Calculated properties

Task: estimate the HSE06 result for Ba2ScHO3 (P4/nmm).
Answer: calculated least direct gap 5.03 eV and calculated band gap with spin-orbit coupling 4.90 eV

Task: estimate the HSE06 result for WMo2Te2Se4 (P3m1).
Answer: calculated least direct gap 0.97 eV, calculated band gap with spin-orbit coupling 0.79 eV and calculated least direct gap with spin-orbit coupling 0.79 eV

Q: What does HSE06 give for SrVHO<sub>2</sub> (P4/mmm)?
A: The calculated least direct gap is 2.49 eV.

Q: What does HSE06 give for ordered Cs<sub>0.5</sub>Rb<sub>0.5</sub>I (P4/mmm)?
A: The calculated least direct gap is 4.93 eV, the calculated band gap with spin-orbit coupling is 4.57 eV and the calculated least direct gap with spin-orbit coupling is 4.57 eV.

Task: estimate the GW (G₀W₀@r2SCAN) result for LiSr<sub>3</sub>Be<sub>3</sub>(BO<sub>3</sub>)<sub>3</sub>F<sub>4</sub> (R3m).
Answer: calculated least direct gap 8.43 eV, quasiparticle weight at valence top 0.81, quasiparticle weight at conduction bottom 0.88, calculated band gap with spin-orbit coupling 8.42 eV and calculated least direct gap with spin-orbit coupling 8.43 eV

Task: estimate the HSE06 result for BiCuGe2O6 (C2/c).
Answer: calculated least direct gap 2.72 eV, calculated band gap with spin-orbit coupling 2.30 eV and calculated least direct gap with spin-orbit coupling 2.35 eV

Q: What does HSE06 give for CuMnHfS<sub>4</sub> (Imma)?
A: The calculated least direct gap is 0.67 eV.

Q: What does HSE06 give for Cs<sub>2</sub>ZnBr<sub>4</sub> (Pnma)?
A: The calculated least direct gap is 5.16 eV, the calculated band gap with spin-orbit coupling is 5.04 eV and the calculated least direct gap with spin-orbit coupling is 5.04 eV.

Task: estimate the HSE06 result for BaYCuS<sub>3</sub> (P2<sub>1</sub>/m).
Answer: calculated least direct gap 1.70 eV and calculated band gap with spin-orbit coupling 1.69 eV

Q: What does HSE06 give for C<sub>14</sub>H<sub>18</sub>O<sub>3</sub> (P2<sub>1</sub>)?
A: The calculated least direct gap is 4.37 eV and the calculated band gap with spin-orbit coupling is 4.37 eV.

Task: estimate the HSE06 result for pyrochlore La<sub>2</sub>Hf<sub>2</sub>O<sub>7</sub> (Fd-3m).
Answer: calculated least direct gap 6.00 eV

Task: estimate the r2SCANh result for ordered AgCd<sub>0.5</sub>Zn<sub>1.5</sub>GaS<sub>4</sub> (P1).
Answer: calculated least direct gap 2.67 eV, calculated band gap with spin-orbit coupling 2.66 eV, density 4.50 g/cm³ and energy above competing phases 8 meV/atom

Task: estimate the r²SCAN result for ZrTi<sub>4</sub>Sn<sub>3</sub>O<sub>16</sub> (Pc).
Answer: calculated least direct gap 3.08 eV

Task: estimate the HSE06 result for LuScAl<sub>2</sub>O<sub>6</sub> (Pmn2<sub>1</sub>).
Answer: calculated least direct gap 6.95 eV

Task: estimate the HSE06 result for Ca2La2MgTi3O12 (P1).
Answer: calculated least direct gap 3.81 eV and calculated band gap with spin-orbit coupling 3.80 eV

Task: estimate the HSE06 result for PmTb<sub>2</sub>In<sub>3</sub>Te<sub>6</sub> (C2/m) (remark: 4f levels left out).
Answer: calculated least direct gap 1.00 eV

Task: estimate the r2SCAN+U result for Li<sub>4</sub>FeTeO<sub>6</sub> (C2).
Answer: calculated least direct gap 2.28 eV and calculated band gap with spin-orbit coupling 1.92 eV

Q: What does HSE06 give for CmPN<sub>3</sub> (P2<sub>1</sub>)?
A: The calculated least direct gap is 0.46 eV.

Task: estimate the r²SCAN result for NpNb2O8 (C2/m).
Answer: calculated least direct gap 1.41 eV and calculated band gap with spin-orbit coupling 1.09 eV

Q: What does GW (G₀W₀@r2SCAN) give for TeO2 (C2)?
A: The calculated least direct gap is 4.80 eV, the quasiparticle weight at valence top is 0.76, the quasiparticle weight at conduction bottom is 0.81, the calculated band gap with spin-orbit coupling is 4.68 eV and the calculated least direct gap with spin-orbit coupling is 4.76 eV.
As measured, TeO2 (P41212) has an optical gap of 3.69 eV (from a Tauc plot for an indirect gap, at room temperature, by diffuse reflectance, on a powder). As measured, TeO2 (alpha-TeO2 (paratellurite), P41212) has a smallest direct gap of 3.79 eV (powder, diffuse reflectance spectroscopy).

Q: What does HSE06 give for Li<sub>2</sub>LaNpO<sub>6</sub> (R-3)?
A: The calculated least direct gap is 3.20 eV, the calculated band gap with spin-orbit coupling is 2.80 eV and the calculated least direct gap with spin-orbit coupling is 2.85 eV.

Task: estimate the HSE06 result for Li<sub>3</sub>PaU<sub>3</sub>S<sub>8</sub> (R-3m).
Answer: calculated least direct gap 0.19 eV

Task: estimate the HSE06 result for Cu(H<sub>3</sub>PO<sub>4</sub>)<sub>2</sub>(H<sub>2</sub>PO<sub>4</sub>)<sub>2</sub> (P-1).
Answer: calculated least direct gap 4.73 eV

Q: What does r2SCAN+rVV10 give for Hg2PBrCl (C2/m)?
A: The calculated least direct gap is 2.25 eV and the calculated band gap with spin-orbit coupling is 1.52 eV.

Q: What does HSE06 give for Ag<sub>2</sub>AlBO<sub>4</sub> (I-4)?
A: The calculated least direct gap is 2.87 eV and the calculated band gap with spin-orbit coupling is 2.44 eV.

Q: What does r2SCANh give for CdI2-type CoBr<sub>2</sub>?
A: The calculated least direct gap is 3.03 eV.
When CoBr2 (P-3m1) is measured, the band gap is 3.0 eV (film, 1 layer, scanning tunnelling spectroscopy).

Task: estimate the GW (G₀W₀@r2SCAN) result for TiIrZnAl (F-43m).
Answer: calculated least direct gap 1.05 eV, quasiparticle weight at valence top 0.74, quasiparticle weight at conduction bottom 0.74 and calculated least direct gap with spin-orbit coupling 0.99 eV

Task: estimate the HSE06 result for C<sub>11</sub>H<sub>14</sub>ClN<sub>3</sub>O<sub>2</sub>S (P-1).
Answer: calculated least direct gap 4.32 eV and calculated band gap with spin-orbit coupling 4.32 eV

Task: estimate the GW (G₀W₀@r2SCAN) result for GaF<sub>3</sub> (R-3c).
Answer: calculated least direct gap 10.23 eV, quasiparticle weight at valence top 0.81, quasiparticle weight at conduction bottom 0.88, calculated band gap with spin-orbit coupling 10.19 eV and calculated least direct gap with spin-orbit coupling 10.22 eV
In experiments on GaF3 (R-3c), the band gap is 9.8 eV.

Task: estimate the HSE06 result for TlAuH<sub>2</sub>Cl<sub>8</sub> (P-1).
Answer: calculated least direct gap 2.91 eV, calculated band gap with spin-orbit coupling 2.90 eV and calculated least direct gap with spin-orbit coupling 2.93 eV

Task: estimate the HSE06 result for Na3WH8 (I-42m).
Answer: calculated least direct gap 2.74 eV

Q: What does r2SCAN+rVV10 give for Na<sub>3</sub>LaCe<sub>2</sub>S<sub>6</sub> (C2/m)?
A: The calculated least direct gap is 0.78 eV.